Calculated properties

* Ti2Cd (P63/mmc): HSE03 magnetization M 0.72 μB per atom
* Bi₄Nb₂O₁₁ (P1̄, triclinic): r2SCAN meta-GGA bulk modulus B 78 GPa
* PH₂F₃ (Cmcm, orthorhombic), pressure: 2 GPa: HSE06+BSE Eb (lowest direct exciton) 2.842 eV, lowest bright exciton energy 5.694 eV, RI at 589 nm (incl. excitons) 1.533
* SrTa4O11 (P6322): MACE-MPA-0 (machine-learned potential) mean atomic volume 13.5 Å³/atom; vs experiment: volume = 13.05 Å³/atom (295 K, diffraction)
* Mg₂AgAu₃ (P4/mmm, tetragonal): r2SCAN meta-GGA modulus of rigidity 25.0 GPa, modulus of elasticity 69.3 GPa, Poisson's ratio 0.39, D_calc 11.9 g cm⁻³, bulk modulus B 102 GPa, universal anisotropy index A^U 8.9
* Ba₂Ag₃Zn₄Ga (P4̄m2, tetragonal): r2SCAN meta-GGA bare intraband plasma frequency ħω_p 3.87 eV, lowest of the three principal unscreened plasma energies 2.94 eV, lowest plasmon frequency 9.46 eV, −ε′/ε″ (633 nm) 0.90, αs (opaque sample) 29 %, T_lum (film thickness 10 nm) 28 %
* body-centered tetragonal In (101) grown on zircon-type HfSiO₄ (100): r²SCAN+rVV10 shortest distance across the interface 2.37 Å, potential step due to the interface dipole -0.200 eV
* K2U2ZrSe6 (C2/m): r²SCAN+rVV10 E_form -1.61 eV/atom
* a-Se₄₃Sb₃₄As₂₃: r²SCAN+rVV10 (remark: a learned potential made the glass; this method failed its lab check; its conductivities tend to be low) vibrational thermal conductivity at 600 K in the Allen–Feldman model 0.167 W m-1 K-1
* cubic MgS (100)/rock-salt MgO (100) heterointerface: r²SCAN+rVV10 with HSE06 band edges hole barrier from MgS into MgO 1.02 eV, electron barrier from MgO into MgS -1.84 eV
* Zr4Pt2NiPd (Pm), +0.8% biaxial strain in the (001) plane: DFT (PBEsol) mean atomic volume 18.1 Å³/atom
* AgAl₂AsSe₂ (I4̄m2, tetragonal): HSE06 hybrid DFT calculated minimum vertical gap between the valence and conduction bands 1.89 eV
* CsLiCeO₃ (Cmcm, orthorhombic): r²SCAN shifted to the HSE06 gap long-wavelength limit of the optical refractive index n∞ 1.90, clamped-ion dielectric permittivity ε(∞) 3.61, RI at 589 nm 1.95, birefringence in the long-wavelength limit 0.180, birefringence value (Δn) at λ = 589 nm 0.204, Abbe number (νd) 26
* GaAlSb2 (P-4m2): r²SCAN and r²SCAN+rVV10 (remark: signs depend on the cell's orientation) ionic contribution to the clamped EO tensor element r51 -0.79 pm/V, ionic contribution to the clamped EO tensor element r13 -0.80 pm/V
* Ba₂Cu₄Sb₃As (P4̄m2, tetragonal): r2SCAN meta-GGA electric field gradient Vzz at Ba 1.77 ×10²¹ V/m², electric field gradient asymmetry η at the barium nucleus 0.31, absolute value of eQV_zz/h at the barium nucleus 10.1 MHz, highest ν_NQR(Ba) 5.12 MHz, electric field gradient Vzz at As -20.9 ×10²¹ V/m², electric field gradient asymmetry η at the arsenic nucleus 0.00
* α-magnesium sesquicarbide, C vacancy defect (VC), 4g site at (0.21, 0.88, 0): r²SCAN with HSE06 band edges E(2+/1+) - E_VBM 0.88 eV, E_CBM - E(2+/1+) 1.54 eV, E(1+/0) - E_VBM 1.16 eV, E_CBM - E(1+/0) 1.26 eV
* HfVAl (Cmcm, orthorhombic): r2SCAN meta-GGA mean Hf Bader volume 17.7 Å³, mean V Bader volume 14.9 Å³, mean Al Bader volume 18.9 Å³
* Ta5NbRu6 (Immm): r2SCAN meta-GGA interband part of Im ε(ω) at a photon energy of 0.5 eV 57, interband part of Im ε(ω) at a photon energy of 0.75 eV 29, interband part of Im ε(ω) at a photon energy of 1 eV 31, interband part of Im ε(ω) at a photon energy of 1.25 eV 34, interband part of Im ε(ω) at a photon energy of 1.5 eV 35, interband part of Im ε(ω) at a photon energy of 2 eV 29
* cubic calcium fluoride, complex formed by a F vacancy defect and an O-on-F substitution (VF–OF): HSE06 hybrid DFT association energy for O_F× + Vac_F• → (O_F–Vac_F)• (positive = bound) 0.18 eV, association energy for O_F′ + Vac_F• → (O_F–Vac_F)× (positive = bound) 0.66 eV, association energy for O_F′ + Vac_F× → (O_F–Vac_F)′ (positive = bound) 0.06 eV, association energy for O_F′ + Vac_F′ → (O_F–Vac_F)′′ (positive = bound) -0.59 eV
* Mg₆TiO₈ (Fm3̄m, cubic), +0.75% uniaxial strain parallel to [001]: HSE06 hybrid DFT lowest optical phonon frequency at Γ (imaginary shown as negative) 188.6 cm-1
* Zn₂AuGaTe₄ (I4̄2m, tetragonal): r²SCAN+rVV10 and r²SCAN (remark: signs depend on the cell's orientation) piezoelectric coefficient d14 -0.3 pC/N, piezoelectric coefficient d36 -2.3 pC/N
* HfZrOs2 (Fm-3m), (100) surface: r2SCAN meta-GGA electron work function 3.40 eV
* Ba₃O(CO₄) (I4/mcm, tetragonal): r2SCAN meta-GGA electric field gradient Vzz at C -0.012 ×10²¹ V/m², electric field gradient asymmetry η at the carbon nucleus 0.00
* Pd₃Au₂Ga₈ (Cmmm, orthorhombic): r2SCAN meta-GGA interband part of Im ε(ω) at a photon energy of 3 eV 12, interband part of Im ε(ω) at a photon energy of 5 eV 5.3
* AuInS₂ (I4̄2m, tetragonal): r²SCAN+rVV10 energy above the hull (EAH) 60 meV/atom, E_coh 3.60 eV/atom, D_calc 6.20 g cm⁻³, formation energy with SOC -0.440 eV/atom
* Ir₉In₅B₄ (P6̄2m, hexagonal): r2SCAN meta-GGA 5d-projected electron count per Ir site in the occupied bands 7.9, occupied Ir 5d band center relative to the Fermi level -3.11 eV, 5s-projected electron count per In site in the occupied bands 1.2, occupied In 5s band center relative to the Fermi level -5.84 eV, 5p-projected electron count per In site in the occupied bands 1.9, occupied In 5p band center relative to the Fermi level -3.71 eV
* Ca₅MgTe₆ (C2/m, monoclinic), Li-on-Mg substitution (LiMg): r²SCAN+rVV10 with HSE06 band edges E(0/1-) - E_VBM 0.04 eV, E_CBM - E(0/1-) 2.34 eV
* ErMoO₄Cl (C2/m, monoclinic), Cl vacancy defect (VCl): r²SCAN with HSE06 band edges (remark: further charges may be stable) zero-phonon line for hole capture in charge state 0 2.45 eV, relaxation energy for hole capture in charge state 0 1.18 eV, mean phonon energy ħω for hole capture at q = 0 74 meV, lower-bound Huang-Rhys factor for capture of a hole by the defect with charge 0 16.0, crossing-point barrier for nonradiative multiphonon hole capture by the center in charge state 0 0.34 eV, peak photon energy emitted if hole capture by the 0 charge state is radiative 1.27 eV
* Rb2HfCl2I4 (C2/m): MS1 mean atomic volume 40.6 Å³/atom
* Ca₈N₄S (F4̄3m, cubic): r2SCAN meta-GGA highest electromechanical coupling k² in the thickness-shear mode 5.6 %, thin-film piezo coefficient e31f (max.) 0.49 C/m², maximum energy harvesting figure of merit 1.7 GPa
* cubic Nb₃Ge (100) grown on tetragonal MgSiAs₂ (001): r²SCAN+rVV10 shortest distance across the interface 2.51 Å, potential step due to the interface dipole -0.92 eV
* BaZnCo2F8 (P-1): r²SCAN+U bulk modulus B 53 GPa